Crystal & Space group & System & Theory & Remark & Result \\
\hline
a-HfO$_{2}$-Sc$_{2}$O$_{3}$ (32.5 mol% Sc$_{2}$O$_{3}$, balance HfO$_{2}$) & - & - & r²SCAN with HSE06's shift & a learned potential made the glass & calculated Tauc gap 5.425 eV; refractive index at 633 nm 2.102 \\
terbium indate & No. 185 & at 600 K & r2SCAN & - & lattice thermal conductivity within one 100 nm grain (a) 3.8 W/(m K); lattice thermal conductivity within one 100 nm grain (b) 3.8 W/(m K); lattice thermal conductivity within one 100 nm grain (c) 4.0 W/(m K) \\
InNb$_{6}$Si & No. 200 & - & r2SCAN & - & nearest neighbours (Nb–Nb) 2.50 Å; nearest neighbours (Nb–Si) 2.89 Å; nearest neighbours (Nb–In) 2.93 Å \\
NbRhPb & F-43m & - & LDA & doubtful & mean electronic relative permittivity 25.85; long-wavelength refractive index (mean over directions) 5.084 \\
ZrTi2In & P4/mmm & - & r2SCAN & - & formation energy -0.22 eV per atom \\
Sr2AlSi2O6N & P-421m & - & an estimate of Ce³⁺'s light (PBEsol ΔSCF and a learned potential's force constants) & - & estimated Stokes shift of Ce³⁺ 0.11 eV; estimated width of each of Ce³⁺'s two emission bands at 300 K 139 meV \\
Cu$_{2}$AgPS$_{4}$ & No. 31 & Cu$_\text{i}$ center, in the growth that favours it most & r²SCAN with HSE06 band edges & further charges may be stable & formation energy with Fermi level at valence band top (charge +1) 0.52 eV; formation energy with Fermi level at valence band top (charge -1) 3.90 eV \\
YMg$_{15}$ & No. 187 & Zn$_\text{Mg}$ center (site 5 of 5), 1 in 30 & PBEsol & - & density of states within about 0.4 eV of the Fermi level 0.483 states/eV per atom \\
AgRb$_{2}$AsS$_{4}$ & No. 2 & - & r²SCAN+rVV10 & - & energy above hull 0.0 meV/atom; cohesive energy 3.29 eV/atom; density 3.65 g/cm³ \\
AgMgCa & No. 62 & - & r2SCAN & - & mean Bader basin volume (Ca) 16.0 Å³; mean Bader basin volume (Mg) 11.8 Å³; mean Bader basin volume (Ag) 46.7 Å³ \\
TaTiZn$_{2}$CaN$_{5}$ & No. 9 & - & HSE06 & - & magnetic moment 0.00 μB per atom \\
SrRu4Sb12 & Im-3 & - & r2SCAN & - & rms displacement along one axis at 0 K (Sr) 0.051 Å; rms displacement along one axis at 0 K (Ru) 0.033 Å; rms displacement along one axis at 0 K (Sb) 0.035 Å \\
Heusler InCu$_{2}$Dy & - & - & r2SCAN & - & unscreened plasma energy of free electrons 5.02 eV; lowest plasmon 13.42 eV; sunlight absorbed by an opaque piece 45 %; daylight through a 10 nm film 26 %; mean interband ε2 from 800 to 2500 nm 22 \\
kotoite-type magnesium orthoborate & - & N$_\text{O}$ center, site 4g at 0.25 0.68 0, in the growth that favours it most & r²SCAN with HSE06 band edges & - & formation energy with Fermi level at valence band top (charge 0) 2.71 eV; formation energy with Fermi level at valence band top (charge -1) 5.65 eV \\
ScSrSi & No. 129 & - & r2SCAN & - & elastic constant (C11) 96.4 GPa; elastic constant (C12) 20.2 GPa; elastic constant (C13) 27.2 GPa; elastic constant (C33) 70.0 GPa; elastic constant (C44) 31.2 GPa; elastic constant (C66) 42.9 GPa \\
Pb$_{3}$Zr$_{5}$S & No. 193 & - & r2SCAN & - & bulk modulus 114 GPa \\
Ba2RhPd & P21/m & - & r2SCAN & - & electrons per atom (filled shells, Ba 5p) 6.0; band centre from the Fermi level (filled shells, Ba 5p) -13.93 eV; electrons per atom (filled shells, Rh 4d) 8.8; band centre from the Fermi level (filled shells, Rh 4d) -1.65 eV; electrons per atom (filled shells, Pd 4d) 9.5; band centre from the Fermi level (filled shells, Pd 4d) -2.85 eV \\
Ga$_{3}$InAg$_{2}$ & No. 166 & - & r2SCAN & - & states at the Fermi level 0.32 per eV per atom \\
beta-gallium(II) sulfide & - & - & r²SCAN+rVV10 & - & thermal pressure at 300 K (a) 1.3 MPa/K; thermal pressure at 300 K (b) 1.3 MPa/K; thermal pressure at 300 K (c) 0.55 MPa/K \\
TaPdNiTe$_{3}$ & No. 11 & - & r²SCAN+rVV10 & - & elastic constant (C44) 36.9 GPa; elastic constant (C55) 19.9 GPa; elastic constant (C66) 15.2 GPa; elastic constant (C15) 5.4 GPa; elastic constant (C25) 11.5 GPa; elastic constant (C35) 24.7 GPa \\
magnesium orthotellurate & No. 146 & V$_\text{Mg}$ center, site 3a at 0 0 0.49 & HSE06 & - & transition level above valence band (-1/-2) 1.76 eV; transition level below conduction band (-1/-2) 3.28 eV \\
Pt$_{2}$IrLa$_{4}$ & No. 12 & - & r2SCAN & - & elastic constant (C12) 42.0 GPa; elastic constant (C13) 20.5 GPa; elastic constant (C22) 94.4 GPa; elastic constant (C23) 43.7 GPa; elastic constant (C33) 75.2 GPa \\
ZnMgS$_{2}$(112) surface & No. 115 & - & r2SCAN & - & adsorption energy of whole H2 in r2SCAN -0.15 eV \\
Sn$_{5}$SbTe$_{4}$ & No. 139 & - & r2SCAN & - & calculated band gap 0.00 eV \\
SnSi$_{2}$Ge$_{2}$ & No. 8 & at 0.5 GPa & HSE06 & - & calculated band gap 0.79 eV \\
Bi$_{4}$AgRh$_{3}$Sr$_{2}$ & No. 115 & - & r²SCAN+rVV10 & - & formation energy -0.42 eV per atom \\
MgTb$_{2}$Ge$_{2}$ & No. 127 & - & r2SCAN & - & states at the Fermi level per eV per atom of its element (Tb 5d) 0.45; states at the Fermi level per eV per atom of its element (Ge 4s) 0.003; states at the Fermi level per eV per atom of its element (Ge 4p) 0.13 \\
CsYSn4S10 & P-1 & scheme: MBD-FI, parts: layers & HSE06+MBD-FI (on r²SCAN+rVV10's structures, with its gain from restacking) & - & exfoliation energy in HSE06+MBD-FI 12.3 meV/Å² \\
Ba$_{4}$TeSe$_{3}$ & No. 47 & at 300 K & r²SCAN+rVV10 & - & cubic forces at classical thermal displacements percent of harmonic 20; four phonon percent of heat carrying phonons scattering 14; tunnelling percent of conductivity 3 \\
BiAg$_{5}$Se$_{4}$ & No. 71 & electrons & HSE06 + spin-orbit coupling & - & highest power factor over relaxation time (300 K) 11 ×10¹⁰ W/(m K² s); highest power factor over relaxation time (600 K) 28 ×10¹⁰ W/(m K² s); highest power factor over relaxation time (900 K) 45 ×10¹⁰ W/(m K² s) \\
PtNiO$_{4}$ & No. 109 & - & r²SCAN+U & - & resistivity times mean free path along worst axis 44.0 ×10⁻¹⁶ Ω m²; spin polarisation of current 0.0 % \\
a-Al$_{2}$O$_{3}$-HfO$_{2}$-ZrO$_{2}$-SiO$_{2}$ (23.4 mol% HfO$_{2}$, 23.4 mol% ZrO$_{2}$ and 7.3 mol% SiO$_{2}$, balance Al$_{2}$O$_{3}$) & - & - & r²SCAN+rVV10 & a learned potential made the glass; this method failed its lab check; its conductivities tend to be low & Allen-Feldman thermal conductivity (100 K) 0.429 W/(m K); Allen-Feldman thermal conductivity (150 K) 0.653 W/(m K); Allen-Feldman thermal conductivity (200 K) 0.827 W/(m K); Allen-Feldman thermal conductivity (250 K) 0.958 W/(m K); Allen-Feldman thermal conductivity (400 K) 1.18 W/(m K); Allen-Feldman thermal conductivity (500 K) 1.25 W/(m K) \\